Computed values

[MVS] A15 IrV3 (Pm-3n, no. 223), iridium-site platinum, 1 in 8: density of states within about 0.4 eV of the Fermi level = 0.780 states/eV per atom
[PBEsol] Y-Zr-Ga compound YZr2Ga9 (P4/mmm, no. 123), zirconium-site niobium, 1 in 4: density of states within about 0.4 eV of the Fermi level = 0.403 states/eV per atom
[r²SCAN] HfNi2Si2 (hafnium nickel silicide) (I4/mmm, no. 139), hafnium-site ruthenium, 1 in 5: density of states within about 0.4 eV of the Fermi level = 0.499 states/eV per atom
[PBEsol] hcp Fe, substitutional niobium, 1 in 36 (remark: doubtful: it relaxed to a cell whose proportions differ from the given one's by over 8%): density of states within about 0.4 eV of the Fermi level = 1.263 states/eV per atom, spin polarisation near the Fermi level = -0.74 %, net spin moment of the cell = 0.287 μB, largest spin moment on one atom = 0.920 μB
[LDA] Ru-Al compound Ru2Al3 (I4/mmm, no. 139), ruthenium-site arsenic, 25% As: density of states within about 0.4 eV of the Fermi level = 0.235 states/eV per atom
[HSE06] MgV2O4 (Imma), N substituting for O (next to 2 Mg and 2 V), 1 in 16: density of states within about 0.4 eV of the Fermi level = 0.000 states/eV per atom, net spin moment of the cell = 15 μB, largest spin moment on one atom = 1.691 μB
[PBEsol] D019 MoCo3 (P63/mmc), Pb substituting for Co, 1 in 18: density of states within about 0.4 eV of the Fermi level = 1.028 states/eV per atom, net spin moment of the cell = 0.000 μB, largest spin moment on one atom = 0.000 μB
[HSE06] GeLa2Ni3PtSi3 (P-4m2, no. 115): density of states within about 0.4 eV of the Fermi level = 0.423 states/eV per atom, energy of mixing from La2Ni3PtGe4 and La2Ni3PtSi4 in the P-4m2 structure = 3.533 meV/atom
[PBEsol] Y-Zn-Al compound YZn2Al2 (I4/mmm, no. 139), aluminum-site indium, 25% In: density of states within about 0.4 eV of the Fermi level = 0.270 states/eV per atom
[r²SCAN] AgCuPS4 (I-4): density of states within about 0.4 eV of the Fermi level = 0.553 states/eV per atom
[MS-PBEl] Nb-Ni-Pt compound Nb8Ni3Pt (C2/m, no. 12): density of states within about 0.4 eV of the Fermi level = 0.833 states/eV per atom
[LDA] Ta5Si3 (I4/mcm), on the lattice of Pu5Si3: density of states within about 0.4 eV of the Fermi level = 0.664 states/eV per atom
[optB88-vdW] TiZr2TaSe8 (titanium zirconium tantalum selenide) (C2/m, no. 12): density of states within about 0.4 eV of the Fermi level = 0.387 states/eV per atom
[HSE06] TiRu6Si5 (Cmmm), -1% uniaxial strain along [010]: density of states within about 0.4 eV of the Fermi level = 0.092 states/eV per atom, energy relative to the unstrained cell = 1.189 meV/atom, uniaxial stress, positive in tension = -3.057 GPa
[HSEsol] Y2Ag4GaSi3 (yttrium silver gallium silicide) (Amm2, no. 38): density of states within about 0.4 eV of the Fermi level = 0.221 states/eV per atom, energy of mixing from YAg2Si2 and YAg2Ga2 in the I4/mmm structure = -9.685 meV/atom
[r²SCAN] Mn2FeGe (F-43m) (remark: doubtful: the run may have ended in a false, metastable or unconverged electronic or spin state): density of states within about 0.4 eV of the Fermi level = 0.732 states/eV per atom, largest spin moment on one atom = 3.375 μB
[PBEsol] La4Pd3O8 (lanthanum palladium oxide) (I4/mmm, no. 139), +0.8% biaxial strain in the (001) plane: density of states within about 0.4 eV of the Fermi level = 0.152 states/eV per atom, energy relative to the unstrained cell = 2.342 meV/atom, mean in-plane stress, positive in tension = 3.261 GPa
[r²SCAN] CsTaF3 (cesium tantalum fluoride) (Pm-3m, no. 221), on the lattice of CsVF3 (remark: doubtful: a missing or small moment may come from starting with too little spin, or none): density of states within about 0.4 eV of the Fermi level = 0.824 states/eV per atom
[OFR2] Y-Ru-Ir compound Y4RuIr2 (R-3m, no. 166): density of states within about 0.4 eV of the Fermi level = 0.548 states/eV per atom
[rVV10] HfNbSe2Te2 (P3m1, no. 156): density of states within about 0.4 eV of the Fermi level = 0.484 states/eV per atom, shear modulus (Hill average) = 22.01 GPa, Young's modulus (Hill average) = 54.43 GPa, elastic constant C11 = 91.41 GPa, elastic constant C12 = 19.97 GPa, elastic constant C13 = 14.27 GPa
[LDA] Ag9Cu3Sn4 (Pm), -4.5% biaxial strain in the (010) plane: density of states within about 0.4 eV of the Fermi level = 0.269 states/eV per atom
[PBEsol] ordered Zr0.25Ti0.75Pd3 (P-3m1, no. 164): density of states within about 0.4 eV of the Fermi level = 0.473 states/eV per atom, shear modulus (Hill average) = 96.49 GPa, Young's modulus (Hill average) = 250.1 GPa, highest zone-centre vibration of the computed cell = 244.0 cm⁻¹, energy of mixing from TiPd3 and ZrPd3 in the P63/mmc structure = 8.115 meV/atom, Poisson's ratio (Hill average) = 0.296
[PBEsol] ordered Hf0.5Ti0.5N (P63/mmc, no. 194), neutral titanium antisite on the hafnium site, 32-atom cell: density of states within about 0.4 eV of the Fermi level = 0.203 states/eV per atom
[vdW-DF] Mo-W-Ru-Ni compound Mo2WRu3Ni6 (C2/m, no. 12): density of states within about 0.4 eV of the Fermi level = 0.894 states/eV per atom
[BLYP] MgIr2CoC (magnesium iridium cobalt carbide) (P4/mmm, no. 123): density of states within about 0.4 eV of the Fermi level = 0.678 states/eV per atom, spin polarisation near the Fermi level = -34.11 %
[PBEsol] Ba-Au-Ag-Sn compound Ba2AuAg3Sn4 (P-4m2, no. 115), neutral barium monovacancy, 30-atom cell (remark: doubtful: it relaxed to a cell whose proportions differ from the given one's by over 8%): density of states within about 0.4 eV of the Fermi level = 0.494 states/eV per atom
[HISS] TiHf2TaSe8 (titanium hafnium tantalum selenide) (P2/m, no. 10): density of states within about 0.4 eV of the Fermi level = 0.247 states/eV per atom
[TASK] L12 FePd3 (Pm-3m, no. 221): density of states within about 0.4 eV of the Fermi level = 0.629 states/eV per atom, spin polarisation near the Fermi level = -43.02 %, largest spin moment on one atom = 3.661 μB [experimental value: ordered moment = 2.73 μB (ordered AuCu3 type, for Fe)]
[LDA] Pd-Pt-Ni-Cu compound Pd2Pt2NiCu3 (P4mm, no. 99), 1 + 1 superlattice: density of states within about 0.4 eV of the Fermi level = 1.022 states/eV per atom, spin polarisation near the Fermi level = -15.39 %, largest spin moment on one atom = 0.684 μB, magnetocrystalline anisotropy (positive for an easy axis) = -0.051 meV/atom, magnetocrystalline anisotropy per volume (positive for an easy axis) = -0.651 MJ/m³, orbital moment of the most magnetic element = 0.038 μB
[BEEF-vdW] CHf3N5Zr3 (Pmm2, no. 25), neutral hafnium antisite on the zirconium site (site 3 of 3), 24-atom cell: density of states within about 0.4 eV of the Fermi level = 0.278 states/eV per atom
[OFR2] Ta5Pt (Cmmm): density of states within about 0.4 eV of the Fermi level = 0.824 states/eV per atom
[PBEsol] Ta3In2Se6 (tantalum indium selenide) (R32, no. 155): density of states within about 0.4 eV of the Fermi level = 0.329 states/eV per atom